First-principles data

ZrMoWO8 [P3m1]
functional: HSE06+BSE
binding energy E_b of the lowest-energy direct exciton: 1.314 eV
photon energy of the first optically allowed exciton resonance: 3.668 eV
RI at 589 nm (incl. excitons): 2.063

cadmium mercury thiocyanate [I-4]
functional: r²SCAN
electric field gradient (EFG) V_zz at cadmium nuclei: 4.77 ×10²¹ V/m²
η_Q(Cd): 0.00
η_Q(C): 0.03
electric field gradient (EFG) V_zz at nitrogen nuclei: -2.99 ×10²¹ V/m²
η_Q(N): 0.63

BaReH9 [Cmcm]
functional: r²SCAN
average Ba Bader charge: 1.60 e
average Re Bader charge: 1.25 e
average H Bader charge: -0.32 e

bismuth selenite [P21/c]
functional: HSE06
high-frequency dielectric constant ε_∞: 3.99
n: 2.00
optical anisotropy Δn: 0.053
sub-gap reflectivity R: 0.111
clamped-ion polarisability: 26.0 Å³ per formula unit

ammonium aluminum carbonate hydroxide [Pnma]
functional: r²SCAN+rVV10 and r²SCAN
frequency of the strongest Raman-active phonon: 3561 1/cm
percentage of the total Raman spectral area in the strongest line: 18
Raman scattering efficiency of the most intense mode: 59 ×10⁻⁹ per cm per sr
Raman efficiency (total): 330 ×10⁻⁹ per cm per sr
average high-frequency dielectric constant ε_∞: 2.46

BaCuSb2 [Cmcm]
functional: r²SCAN+rVV10
reflectance at a wavelength of 450 nm: 43 %
reflectance at a wavelength of 550 nm: 41 %
reflectance at a wavelength of 633 nm: 44 %
reflectance at a wavelength of 650 nm: 45 %

aluminum chloride [C2/m]
functional: r²SCAN
formation enthalpy: -1.8 eV per atom
measured: formation enthalpy -1.825 eV/atom (298.15 K, evaluated thermochemical table)

KTi8O16 [P-1]
functional: r²SCAN+U
formation enthalpy: -3.2 eV per atom

α-calcium fluoride, Na_Ca-V_Ca pair
functional: r²SCAN
remark: the host may rearrange around Na_Ca–v_Ca(-1); the host may rearrange around v_Ca(0)
pairing energy for Na_Ca (q = -1) + V_Ca (q = 0) -> (Na_Ca–V_Ca) (q = -1) (energy released on pairing): 0.66 eV

tetragonal AgInS2(110) covered by tetragonal CdSiAs2(110), fit 3
functional: r²SCAN+rVV10
interfacial work of separation: 0.78 J/m^2
shortest interfacial contact distance: 2.13 Å
interfacial dipole shift: -0.40 eV

Ba2Sr5 [C2/m]
functional: r²SCAN
elastic stiffness C46: 0.0 GPa

Be3As2 [I-42d]
functional: r²SCAN+rVV10
ρ: 4.01 g/cm^3
E_compound − E_competing phases: 13 meV atom⁻¹
cohesive energy (E_coh): 3.73 eV per atom

Tl6PbBr8 [R-3]
functional: a photodiode's simulation (drift-diffusion, with HSE06's gap and AMSET on r²SCAN's bands)
photodetector bandwidth: 0.29 GHz
bandwidth × quantum efficiency: 0.29 GHz
photocurrent density at saturation: 44.7 A/cm²
QE (λ = 266 nm): 100 %

Rb2PtI6 [Fm-3m]
functional: r²SCAN+rVV10
modulus of rigidity: 7.6 GPa
Young's modulus E: 19.8 GPa
Poisson's ratio: 0.30
ρ: 5.36 g/cm^3
K: 16.1 GPa
universal anisotropy index A^U: 0.85

Rh2WO6 [P42/mnm], point defect Cr_W, substituted fraction x = 1/4
functional: GGA-PBEsol
density of electronic states g(E) within roughly 0.4 eV on either side of the Fermi level: 0.346 states/eV per atom
spin polarization P close to the Fermi level: 12.29 %
total spin magnetic moment of the cell: 0.444 Bohr magnetons
maximum local spin moment: 1.448 Bohr magnetons

Na3MnRh2Se6 [C2/m]
functional: r²SCAN
μ_0M: 0.19 T
spin polarization at E_F: 100 %

SrAl(PO4)2 [P-3m1]
functional: r²SCAN
Fermi-level DOS projected onto Sr 4d orbitals (per eV per Sr atom): 0.034
Fermi-level DOS projected onto Al 3p orbitals (per eV per Al atom): 0.003
Fermi-level DOS projected onto P 3p orbitals (per eV per P atom): 0.005
Fermi-level DOS projected onto O 2p orbitals (per eV per O atom): 0.47

Pd4AuAl [C2/m]
functional: r²SCAN
D(E_F) with spin-orbit interaction: 0.38 per eV per atom

MgZn3Al [P21/m]
functional: r²SCAN
bandwidth of hyperbolic dispersion: 0.00 eV
mean interband ε″ (800–2500 nm): 69

YBi2InO6 [P21/c], at a temperature of 600 K
functional: r²SCAN
grain-interior phonon thermal conductivity parallel to a at 100 nm grain size: 1.7 W/mK
phonon thermal conductivity in the b direction inside one 100 nm grain: 1.6 W/mK
c-axis κ_ph within one 100 nm crystallite: 1.7 W/mK

La5Sn4 [C2/m]
functional: r²SCAN
total spin magnetic moment with spin-orbit coupling: 0.28 μB per formula unit

LiBaTe2 [P4/nmm]
functional: r²SCAN+rVV10
volume: 31 Å^3/atom

Li6CaI8 [Fm-3m]
functional: r²SCAN+rVV10
n(I 5p) per atom summed over filled states: 5.7
occupied I 5p band center relative to the valence band maximum: -1.35 eV

A-site-ordered spinel CuInCr4Se8
functional: r²SCAN + spin-orbit coupling
Cu orbital moment for magnetization along the a axis: 0.006 Bohr magnetons
Cr orbital moment for magnetization along the a axis: -0.005 Bohr magnetons